{"formula": "LaS2Y", "sg": "P4/mmm", "xc": "PBEsol", "mean linear thermal expansion coefficient at 300 K [10⁻⁶/K]": 10.91, "mean Grüneisen parameter at 300 K": 1.806, "heat capacity at constant pressure at 300 K [J/(mol K)]": 95.40, "entropy at 298.15 K [J/(mol K)]": 127.80}
{"formula": "AsHgK", "sg": "P63/mmc", "xc": "PET-OMAD-S (machine-learned potential)", "lowest optical phonon at the zone centre (negative if imaginary) [cm⁻¹]": 30.99, "mean linear thermal expansion coefficient at 300 K [10⁻⁶/K]": 30.70, "mean Grüneisen parameter at 300 K": 1.500, "heat capacity at constant pressure at 300 K [J/(mol K)]": 76.14, "entropy at 298.15 K [J/(mol K)]": 145.02}
{"formula": "spinel CuInS4Sn", "sg": "Imma", "case": "temperature: 300", "xc": "self-consistent phonons (a learned potential corrected by r2SCAN, on DFT's structure as the potential relaxed it when warm)", "vibrational free energy at 300 K by SCPH in a potential corrected to r2SCAN [meV per atom]": -11.4, "vibrational entropy at 300 K by SCPH in a potential corrected to r2SCAN [J/(mol K)]": 214.9, "temperature from which it is stable by SCPH in a potential corrected to r2SCAN [K]": 0.0, "anharmonicity σ, without zero-point motion, at 300 K by SCPH in a potential corrected to r2SCAN": 0.26}
{"formula": "Cu2HgIn3", "sg": "Pmma", "xc": "PBEsol, quasi-harmonic to first order, at constant pressure, with the electrons' part, if any", "heat capacity at constant pressure at 300 K by PBEsol [J/(mol K)]": 152.4}
{"formula": "Ra2VWO6", "sg": "Fm-3m", "case": "element: V", "xc": "harmonic phonons (r2SCAN+U, with PBE+U's Born charges)", "ratio of the lowest phonon gap's upper edge to its lower (1 if there is no gap) by r2SCAN+U": 1.07, "zero-point energy by r2SCAN+U [meV per atom]": 57.7, "vibrational entropy at 298 K by r2SCAN+U [J/(mol K)]": 229, "harmonic heat capacity at 298 K by r2SCAN+U [J/(mol K)]": 201, "mean frequency of V's vibrations by r2SCAN+U [cm⁻¹]": 236, "root-mean-square displacement of V along one axis at 298 K by r2SCAN+U [Å]": 0.063}
{"formula": "AlIr2Zr3", "sg": "Fd-3m", "xc": "PBEsol, quasi-harmonic to first order, at constant pressure", "heat capacity at constant pressure at 300 K by PBEsol [J/(mol K)]": 145.8}
{"formula": "CaSr3", "sg": "Pm-3m", "xc": "PET-OMAD-S (machine-learned potential)", "mean linear thermal expansion coefficient at 300 K [10⁻⁶/K]": 23.72, "mean Grüneisen parameter at 300 K": 1.100, "heat capacity at constant pressure at 300 K [J/(mol K)]": 100.76, "entropy at 298.15 K [J/(mol K)]": 202.44}
{"formula": "MoPZr", "sg": "P-62m", "xc": "PBEsol, quasi-harmonic to first order, at constant pressure", "heat capacity at constant pressure at 300 K by PBEsol [J/(mol K)]": 67.8}
{"formula": "CaPb3Te4", "sg": "Pm-3m", "xc": "PBEsol", "mean linear thermal expansion coefficient at 300 K [10⁻⁶/K]": 17.96, "mean Grüneisen parameter at 300 K": 1.937, "heat capacity at constant pressure at 300 K [J/(mol K)]": 202.80, "entropy at 298.15 K [J/(mol K)]": 411.04, "birefringence (extraordinary less ordinary index)": 0.000}
{"formula": "H6HfNaRe", "sg": "F-43m", "xc": "PBEsol, harmonic, at constant volume", "harmonic heat capacity at 298 K by PBEsol [J/(mol K)]": 117.9}
{"formula": "rock-salt magnesium sulphide (MgS)", "xc": "PET-OMAD-S (machine-learned potential)", "mean linear thermal expansion coefficient at 300 K [10⁻⁶/K]": 19.52, "mean Grüneisen parameter at 300 K": 1.952, "heat capacity at constant pressure at 300 K [J/(mol K)]": 46.66, "entropy at 298.15 K [J/(mol K)]": 50.82, "experiment": "linear thermal expansion coefficient 14.6 10⁻⁶/K (cubic), heat capacity 45.58 J/(mol K) (298 K), standard entropy 12.03 cal/(mol K) (298 K)"}
{"formula": "KNi2O4", "sg": "R-3m", "xc": "PET-OMat, harmonic (on a structure that the potential relaxed and DFT didn't)", "ratio of the lowest phonon gap's upper edge to its lower (1 if there is no gap) by a learned potential": 1, "zero-point energy by a learned potential [meV per atom]": 67.7, "vibrational entropy at 298 K by a learned potential [J/(mol K)]": 119.7, "harmonic heat capacity at 298 K by a learned potential [J/(mol K)]": 133.0}
{"formula": "zinc-blende beryllium selenide (BeSe)", "sg": "F-43m", "xc": "LDA", "mean linear thermal expansion coefficient at 300 K [10⁻⁶/K]": 6.511, "mean Grüneisen parameter at 300 K": 0.836, "heat capacity at constant pressure at 300 K [J/(mol K)]": 39.10, "entropy at 298.15 K [J/(mol K)]": 42.46}
{"formula": "half-Heusler AlGeLi", "xc": "a learned potential, harmonic, at constant volume, on a structure that the potential relaxed and DFT didn't", "harmonic heat capacity at 298 K by a learned potential [J/(mol K)]": 65.4}
{"formula": "B1 caesium fluoride (CsF)", "xc": "PBE", "mean linear thermal expansion coefficient at 300 K [10⁻⁶/K]": 43.73, "mean Grüneisen parameter at 300 K": 1.931, "heat capacity at constant pressure at 300 K [J/(mol K)]": 52.56, "entropy at 298.15 K [J/(mol K)]": 97.04, "experiment": "linear thermal expansion coefficient 32 10⁻⁶/K (NaCl type), Grüneisen parameter 1.49 (298.15 K, thermodynamic), heat capacity 51.09 J/(mol K) (298 K), standard entropy 92.8 J/(mol K) (298 K)"}
{"formula": "inverse perovskite OPbSr3", "xc": "PBEsol", "lowest optical phonon at the zone centre (negative if imaginary) [cm⁻¹]": 69.27, "mean linear thermal expansion coefficient at 300 K [10⁻⁶/K]": 16.07, "heat capacity at constant pressure at 300 K [J/(mol K)]": 121.75, "entropy at 298.15 K [J/(mol K)]": 204.60}
{"formula": "SiS2 (silicon(IV) sulfide)", "sg": "P3221", "xc": "PET-OMAD-S (machine-learned potential)", "entropy at 298.15 K [J/(mol K)]": 76.59, "experiment": "SiS2 (Ibam): standard entropy 80.3 J/(mol K) (298 K)"}
{"formula": "KSrCoF6", "sg": "P-1", "xc": "a learned potential, harmonic, on a structure that the potential relaxed and DFT didn't", "ratio of the lowest phonon gap's upper edge to its lower (1 if there is no gap) by a learned potential": 1.04, "zero-point energy by a learned potential [meV per atom]": 49.5, "vibrational entropy at 298 K by a learned potential [J/(mol K)]": 234.0}
{"formula": "δ-hafnium mononitride (HfN)", "case": "at 6 GPa", "xc": "PET-OMAD-S (machine-learned potential)", "mean linear thermal expansion coefficient at 300 K [10⁻⁶/K]": 6.626, "mean Grüneisen parameter at 300 K": 1.824, "heat capacity at constant pressure at 300 K [J/(mol K)]": 38.98, "entropy at 298.15 K [J/(mol K)]": 43.22, "experiment": "HfN (Fm-3m) at ambient pressure: linear thermal expansion coefficient 6.9 10⁻⁶/K (293 to 1373 K, porosity 3.1%), heat capacity 40.4 J/(mol K); HfN (cubic, Fm-3m) at ambient pressure: standard entropy 45.2 J/(mol K) (298 K)"}
{"formula": "O6Pa2Sr", "sg": "P-3m1", "xc": "PBEsol, harmonic", "ratio of the lowest phonon gap's upper edge to its lower (1 if there is no gap) by PBEsol": 1.05, "zero-point energy by PBEsol [meV per atom]": 58.1, "vibrational entropy at 298 K by PBEsol [J/(mol K)]": 196.2}
{"formula": "Cd2S3Zn", "sg": "Imm2", "xc": "PET-OMAD-S (machine-learned potential)", "lowest optical phonon at the zone centre (negative if imaginary) [cm⁻¹]": 52.87, "mean linear thermal expansion coefficient at 300 K [10⁻⁶/K]": 5.077, "mean Grüneisen parameter at 300 K": 0.587, "heat capacity at constant pressure at 300 K [J/(mol K)]": 138.18, "entropy at 298.15 K [J/(mol K)]": 204.30}
{"formula": "F6LiLuRb2", "sg": "Fm-3m", "xc": "PBEsol, harmonic, at constant volume", "harmonic heat capacity at 298 K by PBEsol [J/(mol K)]": 226}
{"formula": "TaH (tantalum monohydride)", "sg": "I-4m2", "xc": "PBEsol, harmonic", "ratio of the lowest phonon gap's upper edge to its lower (1 if there is no gap) by PBEsol": 5.3, "zero-point energy by PBEsol [meV per atom]": 134.5, "vibrational entropy at 298 K by PBEsol [J/(mol K)]": 38.0, "harmonic heat capacity at 298 K by PBEsol [J/(mol K)]": 26.0}
{"formula": "CuDy2RbSe4", "sg": "Cmcm", "xc": "PBEsol, harmonic, at constant volume", "harmonic heat capacity at 298 K by PBEsol [J/(mol K)]": 192.8}